[r²SCAN + spin-orbit coupling] rhombohedral rubidium samarium oxide (RbSmO2) in R-3m, electrons in the conduction band: S at carrier concentration 1e+18 cm⁻³ and T = 600 K = -622 μV K⁻¹, S at carrier concentration 1e+19 cm⁻³ and T = 600 K = -424 μV K⁻¹, S at carrier concentration 1e+20 cm⁻³ and T = 600 K = -232 μV K⁻¹, S at carrier concentration 1e+21 cm⁻³ and T = 600 K = -79 μV K⁻¹
[DFT (r2SCAN)] tetragonal cerium iron boride (CeFe4B4) in P42/n: principal component of the electric field gradient at the iron site = -3.99 ×10²¹ V/m², asymmetry parameter of the electric field gradient at Fe = 0.79, principal component of the electric field gradient at the boron site = 1.07 ×10²¹ V/m², asymmetry parameter of the electric field gradient at B = 0.31, unsigned quadrupole coupling constant (QCC) of B = 1.05 MHz, highest-frequency B NQR line = 0.535 MHz
[mTASK] hexagonal tungsten sulfide (WS2) in P-6m2, pressurized to 1.5 GPa: hole eff. mass (directional harmonic avg.) = 0.825 m0 [experimental value: WS2 (single-layer 2H, P63/mmc): hole mass 0.45 m_e (monolayer, doped, 85 K, ARPES)]
[DFT (r2SCAN)] rhombohedral Y-Rh-Pd compound Y4RhPd2 in R-3m: Y 4d orbital occupancy per atom = 2.0, occupied Y 4d band center relative to the Fermi level = -2.21 eV, Rh 4d orbital occupancy per atom = 8.4, occupied Rh 4d band center relative to the Fermi level = -2.50 eV, Pd 4d orbital occupancy per atom = 9.2, occupied Pd 4d band center relative to the Fermi level = -3.72 eV
[DFT (r2SCAN)] trigonal strontium aluminum molybdenum oxide (Sr3Al2MoO9) in P-3m1: E(VB) − E(VB−1) = 0.05 eV
[r²SCAN+rVV10] monoclinic bismuth manganese selenide (Bi3MnSe6) in P21/m: mean Bader charge on bismuth atoms = 1.12 e, mean Bader charge on manganese atoms = 1.18 e, mean Bader charge on selenium atoms = -0.76 e
[r²SCAN shifted to the HSE06 gap] orthorhombic silver palladium oxide (AgPdO2) in Pmna: refractive index n (λ → ∞) = 3.80, optical permittivity ε_opt = 14.5, n(589 nm) = 1.41, Δn (long-wavelength limit) = 0.279, birefringence at 589 nm = 1.542, direct absorption onset at α = 1 μm⁻¹ = 1.52 eV
[DFT (r2SCAN)] oxygen substitution for phosphorus at the TiN(001)/InP(001) interface, incorporated dose: 1.43x10^14 at/cm2 (remark: a nearly equal site gives another shift; the reference site may not be converged; a lone dopant may differ; an idealized interface; this method failed its lab check on Si and Ge): bulk-to-interface segregation energy ΔE_seg (InP bulk reference) = -1.37 eV
[SCAN+rVV10] orthorhombic Al5PAs3Sb in Imm2 (remark: doubtful): hole eff. mass (directional harmonic avg.) = 0.290 m0
[DFT (r2SCAN)] LiFeSi2 in Fm-3m: mean atomic volume = 10.7 Å³ per atom
[r²SCAN+D4] rhombohedral lithium uranium oxide (Li6UO6) in R-3m: mean atomic volume = 11.3 Å³ per atom [experimental value: volume 11.35 Å³/atom (diffraction)]
[hybrid DFT (HSE06)] monoclinic potassium platinum phosphide (K3PtP2) in C2/c: calculated E_g (with SOC) = 0.00 eV
[DFT-PBEsol] In3GaP4 in P-4m2: mean atomic volume = 24.0 Å³ per atom
[r²SCAN+rVV10] monoclinic thallium cerium samarium sulfide (Tl3CeSm2S6) in C2/m: electron effective mass along a direction 19° from [101] = 3.8 m0, electron effective mass along a direction 14° from [10−1] = 5.8 m0, electron effective mass along b = 9.1 m0
[HISS] tetragonal ZnRb2Cl2Br2 in I4/mmm: mean atomic volume = 30.4 Å³ per atom
[r²SCAN+rVV10] tetragonal silver gallium aluminum telluride (Ag2GaAlTe4) in I-4, (101) face, Ag termination above Te, Ag, Te and Ga and, on the other side, Te termination above Al: mean surface energy γ = 0.46 J m-2, isotropic part of the mean tensile surface stress = 0.1 N/m